Calculated properties

compound	symmetry	case	lab value	method	atomic volume [Å^3/atom]
Ca(OH)Br·H2O	No. 25	-	-	r2SCAN+D3	13.2
ArOs2O6	No. 227	-	-	r2SCAN+rVV10	14.2
potassium zirconate (K2ZrO3)	No. 12	-	K2ZrO3 (Pnma): volume = 18.20 Å³/atom (diffraction)	r2SCAN meta-GGA	15.4
TcMo3	No. 225	-	-	r2SCAN meta-GGA	15.3
V4Si2O11	No. 2	-	-	r2SCAN+U	10.3
AlTi2C MAX phase	No. 194	+1.5% biaxial strain in the (0001) plane	-	SevenNet-l3i5 (machine-learned potential)	14.3
MoNb2Te2	No. 139	-	-	vdW-DF-cx	21.5
WNiRbCl6	No. 51	-	-	r2SCAN+U+rVV10	27.7